First-principles data

According to r²SCAN, rhombohedral PbMo6S8 (R-3) (wavelength: 555, thickness: 200) has a minimum principal-axis plasma energy ħω_p,min of 1.17 eV, a second-highest principal plasma energy divided by the highest of 0.76, a R at 555 nm of 43 %, a plasmonic quality factor −ε_1/ε_2 at 555 nm of 0.00, a CIELAB lightness of 71 and a red–green coordinate a* of 0.00.

At the r²SCAN level, rhombohedral K3Sc(O2)3 (R-3c) shows an E_form of -1.56 eV/atom.

According to anisotropic Eliashberg theory in PBEsol, hexagonal BaCuP (P63/mmc) has a superconducting critical temperature T_c (anisotropic Migdal–Eliashberg) of 0.0 K.

According to r²SCAN, Ba2NiTaO6 (R3m) has a calculated band gap E_g of 1.26 eV.

According to r²SCAN+rVV10, orthorhombic Rb2SiSb2 (Ibam) (remark: without LO-TO splitting) has a highest optical phonon frequency at Γ of 364 cm^-1.

When CdTe (F-43m) is measured, the band gap is 1.44 eV. At the LAK level, zinc-blende CdTe (F-43m) shows a calculated minimum direct energy gap of 1.111 eV.

At the LDA level, rhombohedral ordered Mo0.5W0.5C (R-3m) shows an electronic DOS in a window of about ±0.2 eV centered on the Fermi energy of 0.579 states/eV per atom and an average Fermi velocity of 6.114 10⁵ m/s.

As measured, TiH2 (I4/mmm) at ambient pressure has a = 3.163, c = 4.391 Å. As measured, TiH2 (tetragonal, I4/mmm) at ambient pressure has a density of 3.9 g/cm³. According to PBEsol, ε-TiH2 (I4/mmm) (at 6 GPa) has a lattice parameter along the a axis of 3.149 Å, a lattice parameter c of 4.054 Å, a volumetric mass density of 4.120 g/cm³, a ⟨d_NN⟩ of 1.873 Å, a shortest bond length from H to its first coordination sphere of 1.873 Å and a longest H bond length in the first coordination shell of 2.227 Å.

According to r²SCAN, rhombohedral ordered AlP0.25Sb0.75 (R3m) has a calculated band gap E_g of 0.67 eV.

Measurements on bulk InSe (P63/mmc) find a band gap of 1.34 eV (12 K, photoluminescence). At the r²SCAN+D3(BJ)-ATM level, a free-standing 2D crystal of β-InSe (3-layer slab) shows a calculated band gap E_g of 1.29 eV.

At the r²SCAN level, tetragonal Cs2AuH (P4/mmm) shows an E_form of -0.28 eV/atom.

According to r²SCAN, monoclinic BaSrBeP2 (C2/m) has a volumetric mass density of 3.92 g/cm³ and a cohesive energy per atom of 3.95 eV/atom.

At the r²SCAN+U level, rhombohedral NiCoMn2O6 (R3) shows a calculated band gap E_g of 1.83 eV.

According to PET-MAD-S 1.6 (machine-learned potential), δ-AuSn (P63/mmc) (+2% [11-20] uniaxial strain) has a lowest ω_opt(Γ) (< 0 if imaginary) of 41.97 cm^-1.

According to PET-OMat, quasi-harmonic to first order (on a structure that the potential relaxed and DFT didn't), monoclinic Ca2PdAg2Zn4 (C2/m) has a direction-averaged linear CTE at room temperature (MLIP) of 22.9 ×10⁻⁶ K⁻¹ and an average Grüneisen parameter at room temperature from a machine-learning potential of 1.96.

At the DD-RSH-CAM with spin-orbit coupling level, tetragonal Cs3Pb2I2Br5 (I4/mmm) shows a calculated DD-RSH-CAM minimum direct gap minus fundamental gap of 0.00 eV.

At the HSE06 level, BaSrF4 (P4/mmm) (-1% biaxial strain in the (100) plane) shows a calculated minimum direct energy gap of 8.623 eV.

At the r²SCAN level, monoclinic BaBr2Cl4 (C2/m) shows an average volume per atom of 34.4 Å^3/atom.

According to PBE, trigonal MgBe2N2 (P-3m1) has a G of 165 GPa and a Young's modulus E of 380 GPa.

At the r²SCAN level, WNbMo2 (Fm-3m) (remark: doubtful) shows an electron-phonon coupling constant λ of 0.279.

At the r²SCAN+rVV10 level, cubic ScPaF8 (Pm-3m) shows a volumetric mass density of 5.65 g/cm³, a signed distance to the hull of all other phases (positive above) of 32 meV per atom and a cohesive energy per atom of 5.89 eV/atom.

Experimentally, Sr2CuMnO3S (P4/nmm) has a volume of 14.63 Å³/atom (diffraction). At the r²SCAN level, Sr2CuMnO3S (P4/nmm) shows an average volume per atom of 14.7 Å^3/atom.

At the PBE level, orthorhombic Rb2HfS3 (Cmc21) shows a volumetric mass density of 3.22 g/cm³, a signed distance to the hull of all other phases (positive above) of 10 meV per atom and a cohesive energy per atom of 4.28 eV/atom.

According to rev-vdW-DF2, a free-standing 2D crystal of rhombohedral MoSn2S6 (R-3) (number of layers: 1) (remark: doubtful: the cells may differ in a second way, such as a distortion that only some of them made, so their differences needn't come from the stated change) has an energy of cleavage of 0.35 J m⁻².